DFT results

At the r2SCAN level, SrPd$_{2}$AlSn (space group P4/nmm) shows a unscreened plasma energy of free electrons of 5.02 eV, a least unscreened plasma energy over polarisations of 4.47 eV, a lowest plasmon of 12.18 eV, a plasmonic quality −ε1/ε2 at 633 nm of 1.2, a sunlight absorbed by an opaque piece of 31 % and a daylight through a 10 nm film of 46 %.

According to r²SCAN with HSE06 band edges, the point defect V$_{\mathrm{F}}$ in NaAgZnF$_{4}$ (space group Imma) (8i site at (0.23, 0.25, 0.04), under the growth conditions most favorable for the defect) has a formation energy with Fermi level in mid gap of 1.63 eV.

At the r2SCAN level, Zr$_{2}$BiP (space group R3m) shows a mean Bader basin volume (Zr) of 15.5 Å³, a mean Bader basin volume (Bi) of 33.0 Å³ and a mean Bader basin volume (P) of 24.2 Å³.

According to EAM (force field), L12 TaCo$_{3}$ (space group Pm$\bar{3}$m) ((111) plane strained biaxially by +1.6%) has a volume of 12.6 Å³ per atom. In experiments on unstrained TaCo3 (Pm-3m), the volume is 12.36 Å³/atom (diffraction).

At the r²SCAN+rVV10 level, AuO (space group C2/m) shows an elastic constant (C46) of -0.9 GPa.

According to r²SCAN+rVV10, WMoTe$_{3}$Se (space group P$\bar{6}$m2) (absolute temperature 300 K) has a median free path (heat carriers) of 120 nm, a median speed (heat carriers) of 2.2 km/s and a median lifetime (heat carriers) of 47 ps.

At the r²SCAN+U+rVV10 level, TiBr2 (space group P63mc) shows a net moment of 0.00 μB per atom.

According to r2SCAN, TlHP$_{2}$O$_{6}$ (space group P$\bar{1}$) has a field gradient Vzz (Tl) of 5.99 ×10²¹ V/m², a field gradient's asymmetry (Tl) of 0.83, a field gradient Vzz (H) of 1.88 ×10²¹ V/m², a field gradient's asymmetry (H) of 0.17, a quadrupole coupling size (H) of 0.130 MHz and a highest NQR line (H) of 0.103 MHz.

According to r²SCAN+rVV10 shifted to the HSE06 gap, Rb$_{2}$MgGeTe$_{4}$ (space group I$\bar{4}$2m) has a refractive index at 589 nm (across c) of 2.73 and a refractive index at 589 nm (along c) of 3.01.

At the r2SCAN level, the point defect Mg$_{\mathrm{i}}$ in Sc$_{2}$InN (space group P6$_{3}$/mmc) shows a binding energy of one added Mg atom of -2.36 eV, a voltage for one added Mg atom of -1.18 V, a volume that one added Mg atom takes up of 20.2 Å³ and a change of the cell's net moment with one Mg atom added of 0.00 μB.

At the r²SCANh level, Cs$_{2}$CdSnI$_{6}$ (space group Fm$\bar{3}$m) shows a calculated smallest direct gap of 2.103 eV.

At the r2SCAN level, KCuHfS$_{3}$ (space group Cmcm) shows a highest phonon frequency of 344 cm-1, a mean phonon frequency of 184 cm-1, a Debye temperature of the mean phonon frequency of 354 K, a widest phonon gap of 0 cm-1, a zero point energy of 34.3 meV/atom and an isochoric specific heat at 298 K of 0.366 J/(g K).

According to HSE06, Mg$_{7}$CrO$_{2}$(O$_{2}$)$_{7}$ (space group P1) has a calculated band gap of 3.80 eV.

According to r2SCAN, Ca2Pd4GeSb3 (space group P-4m2) (remark: metallic, and in good metals electrons carry most of the heat) has a bulk over shear modulus of 6.26, a longitudinal sound speed of 3.83 km/s, a transverse sound speed of 1.39 km/s, a mean sound speed of 1.58 km/s, a Debye temperature of 169 K and a minimum lattice thermal conductivity of 0.47 W/(m K).

According to r2SCAN, LiZnAsO4 (space group Imma) has an energy of formation of -1.64 eV per atom.

At the HSE06 level, GdCuO$_{3}$ (space group Pnma) shows a calculated least direct gap of 1.58 eV.